Calculated properties

- ordered In0.5Al0.5N in R-3m, #166, with the lattice vectors of ScAlN2: LDA elastic constant C33 588.4 GPa, elastic constant C44 177.4 GPa, Poisson's ratio (Hill average) 0.254, longitudinal speed of sound in a polycrystal 8.517 km/s, transverse speed of sound in a polycrystal 4.888 km/s, elastic Debye temperature 764.1 K
- AlBNAs in R3m, #160: PBEsol elastic constant C33 349.1 GPa, elastic constant C44 70.77 GPa, Poisson's ratio (Hill average) 0.224, longitudinal speed of sound in a polycrystal 8.273 km/s, transverse speed of sound in a polycrystal 4.931 km/s, elastic Debye temperature 702.2 K
- Mg3TiB8 in P6/mmm, #191: PBEsol elastic constant C33 300.0 GPa, elastic constant C44 109.0 GPa, highest zone-centre vibration of the computed cell 826.5 cm⁻¹, energy of mixing from MgB2 and TiB2 in the P6/mmm structure 58.65 meV/atom, Poisson's ratio (Hill average) 0.167, longitudinal speed of sound in a polycrystal 10.95 km/s
- B2AsBi in P-4m2, #115: PBEsol elastic constant C33 201.4 GPa, elastic constant C44 100.4 GPa, Poisson's ratio (Hill average) 0.179, longitudinal speed of sound in a polycrystal 5.403 km/s, transverse speed of sound in a polycrystal 3.378 km/s, elastic Debye temperature 433.6 K
- ScYAlN3 in P3m1, #156: PBEsol elastic constant C33 428.8 GPa, elastic constant C44 125.0 GPa, Poisson's ratio (Hill average) 0.248, longitudinal speed of sound in a polycrystal 8.571 km/s, transverse speed of sound in a polycrystal 4.961 km/s, elastic Debye temperature 731.7 K
- ordered Cd0.5Zn0.5S in P3m1, #156: PBEsol elastic constant C33 127.5 GPa, elastic constant C44 20.03 GPa, Poisson's ratio (Hill average) 0.345, longitudinal speed of sound in a polycrystal 4.641 km/s, transverse speed of sound in a polycrystal 2.260 km/s, elastic Debye temperature 270.1 K
- matlockite-type SrFBr in P4/nmm, #129: PBEsol elastic constant C33 51.44 GPa, elastic constant C44 28.02 GPa, Poisson's ratio (Hill average) 0.280, longitudinal speed of sound in a polycrystal 3.989 km/s, transverse speed of sound in a polycrystal 2.204 km/s, elastic Debye temperature 263.9 K; vs expt.: C33 = 53.3 GPa
- Zr4Al2CN in P-3m1, #164: PBEsol elastic constant C33 234.8 GPa, elastic constant C44 106.5 GPa, Poisson's ratio (Hill average) 0.220, longitudinal speed of sound in a polycrystal 6.915 km/s, transverse speed of sound in a polycrystal 4.141 km/s, elastic Debye temperature 535.5 K
- silver aluminum telluride (AgAlTe2) in I-42d, #122: PBEsol elastic constant C33 62.71 GPa, elastic constant C44 23.80 GPa, Poisson's ratio (Hill average) 0.343, longitudinal speed of sound in a polycrystal 3.687 km/s, transverse speed of sound in a polycrystal 1.803 km/s, elastic Debye temperature 194.2 K
- ordered Sc0.5Al0.5N in P-4m2, #115, -2.4% (001) biaxial strain: PBEsol elastic constant C33 280.2 GPa, elastic constant C44 55.85 GPa, energy relative to the unstrained cell 8.841 meV/atom, mean in-plane stress, positive in tension -4.984 GPa, Poisson's ratio (Hill average) 0.379, longitudinal speed of sound in a polycrystal 8.444 km/s
- Zr2Mo2CN in I-4m2, #119: PBEsol elastic constant C33 198.8 GPa, elastic constant C44 81.27 GPa, Drude plasma energy (mean over directions) 3.082 eV, Drude plasma energy (along c) 2.496 eV, resistivity times mean free path, ρλ (mean over directions) 13.14 10⁻¹⁶ Ω m², resistivity times mean free path, ρλ (in the basal plane) 11.28 10⁻¹⁶ Ω m²
- zircon-type lutetium orthovanadate in I41/amd, #141: PBEsol elastic constant C33 317.3 GPa, elastic constant C44 46.51 GPa, Poisson's ratio (Hill average) 0.334, longitudinal speed of sound in a polycrystal 5.907 km/s, transverse speed of sound in a polycrystal 2.946 km/s, elastic Debye temperature 421.9 K